Computed values

1. omega-FeCu2Al7 (101), CuAl-terminated, with Al beneath: DFT-r2SCAN Al surface-atom displacement along the outward normal, referenced to the slab center -0.42 Å, Cu surface-atom displacement along the outward normal, referenced to the slab center -0.18 Å
2. PrCrGe3 [P63/mmc, no. 194]: DFT-r2SCAN vibrational contribution to the free energy at 50 K 28 meV per atom, vibrational contribution to the free energy at 100 K 24 meV per atom, vibrational contribution to the free energy at 200 K 3 meV per atom, vibrational contribution to the free energy at 298 K -28 meV per atom, vibrational contribution to the free energy at 600 K -168 meV per atom, vibrational contribution to the free energy at 1000 K -414 meV per atom
3. KNa2VSe4 (100) [I-42m, no. 121], 11.2 Å film: BEEF-vdW (remark: doubtful: it includes the strain energy of another functional's geometry) surface energy 0.25 J/m2
4. FrAgCu2Se2 [C2/m, no. 12]: r²SCAN+rVV10 number of electrons in occupied 4d states per Ag atom 9.8, occupied Ag 4d band centre relative to the VBM -4.11 eV, number of electrons in occupied 3d states per Cu atom 9.8, occupied Cu 3d band centre relative to the VBM -2.03 eV, number of electrons in occupied 4p states per Se atom 4.9, occupied Se 4p band centre relative to the VBM -2.87 eV
5. Na2In2GeS6 [Cc, no. 9]: MS2 lattice parameter a 12.129 Å, length of lattice vector b 7.919 Å, cell parameter along the c axis 12.379 Å, lattice parameter β 108.54 deg [experiment: a = 12.165, b = 7.821, c = 12.236 Å (single crystal, 293 K, single-crystal X-ray diffraction, on the paper's own axes)]
6. Pd2AgAs [Cmcm, no. 63]: DFT-r2SCAN R(450 nm) 45 %, R(550 nm) 53 %, R(633 nm) 57 %, R(650 nm) 57 %
7. LiNbO3(11-20) on top of TiO2(100) [P42/mnm]: r²SCAN+rVV10 work of separation W_sep 2.30 J/m2, closest atomic contact across the interface 1.82 Å, dipole-induced potential shift at the interface -0.34 eV
8. BaCd2 [Imma, no. 74]: DFT-r2SCAN ρa(300 K) 62 uOhm cm, b-axis resistivity at 300 K 95 uOhm cm, c-axis resistivity at 300 K 80 uOhm cm
9. Sc5ZrCo4 [P4/mmm, no. 123]: DFT-r2SCAN shear modulus μ 53 GPa
10. SrRu2Sn2 [I4/mmm, no. 139]: MACE-MPA-0 (machine-learned potential) lowest zone-centre optic mode frequency (negative when imaginary) 67.26 1/cm
11. CaSiAs2 [I-42d, no. 122]: DFT-r2SCAN powder SHG coefficient 27.5 pm/V, largest nonlinear optical coefficient d with fundamental and second harmonic polarised in the same direction 37.6 pm/V, Miller coefficient 0.046 pm/V
12. Zn2VN3 [Cmc21, no. 36]: strained cells' levels (r²SCAN, without spin-orbit coupling) DP constant for holes 1.1 eV